First-principles data

r2SCAN+rVV10 predicts that Sn5S4Se6 (P3m1) has a computed VBM–CBM gap of 0.77 eV. Experiment gives SnS0.8Se1.2 (alloy, P-3m1) a band gap of 1.53 eV (300 K, piezoreflectance). r2SCAN meta-GGA gives BiGeF5 (P1) an ωLO,max of 576 cm-1. r2SCAN meta-GGA gives Li3Co2H9 (P63/mmc) a formation energy of -0.22 eV per atom. r2SCAN meta-GGA gives AlCo₂Nb₂ (P4/mbm) a mean interband ε″ (800–2500 nm) of 43. r2SCAN meta-GGA gives MoNb₈Ti₂ (C2/m) a mean Bader basin volume V_Bader of Ti of 12.3 Å^3, a mean Bader basin volume V_Bader of Nb of 18.7 Å^3 and a mean Bader basin volume V_Bader of Mo of 19.4 Å^3. r2SCAN+U gives Co₂O₈OsPa (Cmmm) an Os–O nearest-neighbor distance of 1.82 Å, a Co–O nearest-neighbor distance of 2.00 Å and a Pa–O nearest-neighbor distance of 2.01 Å. r2SCAN+rVV10 gives F-43m BeSe(110) on Pnma GdAlO3(001), fit 2 an ideal work of separation (W_sep) of 1.88 J m⁻², a shortest interatomic distance across the interface of 1.57 Å and an interface dipole of 1.76 eV. the study of adsorption in HSE06 (starting from r2SCAN's structures) gives a (100)-oriented As₄MgSi₂Zn surface (I4̄) a HSE06 ΔE_ads(O) of -1.96 eV, a HSE06 ΔE_ads(S) of -1.96 eV and a HSE06 adsorption energy of O relative to that of S of 0.00 eV. r2SCAN meta-GGA predicts that IrMn₃ (P6₃/mmc) has a Mn c-axis RMS displacement at 298 K of 0.077 Å, an rms vibrational amplitude of manganese in a direction perpendicular to c at 298 K of 0.077 Å, an Ir c-axis RMS displacement at 298 K of 0.069 Å and an rms vibrational amplitude of iridium in a direction perpendicular to c at 298 K of 0.071 Å. r2SCAN meta-GGA gives interstitial Si (Siᵢ) in GdO₂Sc (R3̄m) (remark: may include the filling of a band) a binding energy of a single interstitial Si atom of -2.18 eV. r2SCAN meta-GGA predicts that KMoNbO₆Sr (Fddd) has a cell volume per atom of 12.7 A^3/atom. PET-MAD-S 1.6 (machine-learned potential) predicts that AlN₂Ta₂V (P4/nmm) has a lowest optical-branch frequency at the BZ center (negative for an imaginary mode) of 58.21 cm-1. r2SCAN meta-GGA predicts that K2Sr2UO6 (C2/m) has a cell volume per atom of 19.1 A^3/atom. HSE06 hybrid DFT predicts that a (100)-oriented B₂BaGa₂O₇ surface (Cmcm) (outermost layer half a layer of BaO, subsurface B, from the bulk band edges) has a surface electron affinity (EA) of 0.84 eV. r2SCAN+rVV10 gives a film of β-Mo₂N(100) on tetragonal Pr₂O₂Te(102) (remark: this method failed a lab check: work of separation) an ideal work of separation (W_sep) of 1.33 J m⁻². r2SCAN meta-GGA predicts that CrMg₂S₈V₃ (R3̄m) has a magnetization of 0.39 T. r2SCAN meta-GGA predicts that GeHgO₅Sn (C2/c) has a principal component of the electric field gradient at the tin site of -6.93 ×10²¹ V/m², a Sn-site field-gradient asymmetry parameter of 0.47, a principal component of the electric field gradient at the germanium site of 3.35 ×10²¹ V/m², a Ge-site field-gradient asymmetry parameter of 0.66, an abs(CQ) for Ge of 15.9 MHz and a highest nuclear quadrupole resonance frequency of germanium of 2.55 MHz. r2SCAN meta-GGA predicts that L21 Fe₂GaTa has a partial DOS of Fe 3d states at EF per eV and Fe atom of 0.63, a partial DOS of Ta 5d states at EF per eV and Ta atom of 0.13, a partial DOS of Ga 4s states at EF per eV and Ga atom of 0.012 and a partial DOS of Ga 4p states at EF per eV and Ga atom of 0.11. r2SCAN+rVV10 with HSE06 band edges predicts that orthorhombic MoO₃(100) with an orthorhombic PdSe₂(001) overlayer has a valence band discontinuity ΔEv (positive if higher in PdSe₂) of 2.56 eV. r2SCAN+rVV10 gives a film of phase III KNO₃(112̄0) on cubic GeTe(100) an ideal work of separation (W_sep) of 0.234 J m⁻², a shortest interatomic distance across the interface of 2.84 Å and an interface dipole of -0.278 eV. r2SCAN meta-GGA gives O₁₂PuTl₆ (R3̄) a mean Bader basin volume V_Bader of Tl of 16.6 Å^3, a mean Bader basin volume V_Bader of Pu of 13.2 Å^3 and a mean Bader basin volume V_Bader of O of 13.3 Å^3. DD-RSH-CAM predicts that substitutional F on the O site (F_O) in O₂Te (Fdd2) (remark: further charges may be stable) has a trap level Et − Ev (+/−) of 3.47 eV and a trap depth Ec − Et (+/−) of 2.02 eV. time-dependent r2SCAN gives B₆LiSi₁₁ (Cmce) a TDDFT principal electron energy-loss peak position of 17.8 eV. PBEsol, Reuss's bound at 300 K, on the crystal relaxed again in that predicts that C15 TaV₂ (Fd3̄m) has a bulk modulus K of 206 GPa. When TaV2 (Fd-3m) is measured, the bulk modulus is 200 GPa (C15, at low temperatures).